Computed values

When Si3B2N6 in P31m, no. 157 is calculated with DFT (PBE), the density is 3.20 g/cm³, the energy above competing phases is 289 meV/atom and the cohesive energy is 6.10 eV/atom.
We ran DFT (r2SCAN) on PbNiMg in Pnma, no. 62 (spin-restricted) and found that its density is 8.21 g/cm³, its cohesive energy is 3.15 eV/atom and its states at Fermi level is 0.466 per eV per atom.
We ran DFT (r2SCAN) on thallium antimony sulfide in C2/c, no. 15 and found that its density is 5.70 g/cm³, its energy above competing phases is 18 meV/atom and its cohesive energy is 3.04 eV/atom. In experiments on TlSbS2 (weissbergite, P-1), the density is 6.1 g/cm³ (X-ray).
We ran hybrid DFT (HSE06) on Rb2Te2 in Cmmm, no. 65 and found that its calculated band gap is 0.71 eV.
When KCoO2 in P63/mmc is calculated with r2SCAN+rVV10, the calculated least direct gap is 1.92 eV.
When P2H3I4Cl in P1, no. 1 is calculated with r2SCAN+D4, the density is 3.48 g/cm³ and the energy above competing phases is 51 meV/atom.
When Al2BaSi2 in I4/mmm, no. 139 (compare: structure) is calculated with DFT (LDA), the volume in LDA is 20.78 Å³ per atom and the formation energy in LDA is -0.355 eV per atom. Experimentally, Al2BaSi2 (Pnma) has a volume of 23.17 Å³/atom (90 K, diffraction).
When TcWO4Cl2 in I4/mmm, no. 139 is calculated with r2SCAN+rVV10, the density is 5.07 g/cm³, the cohesive energy is 5.19 eV/atom and the states at Fermi level is 0.207 per eV per atom.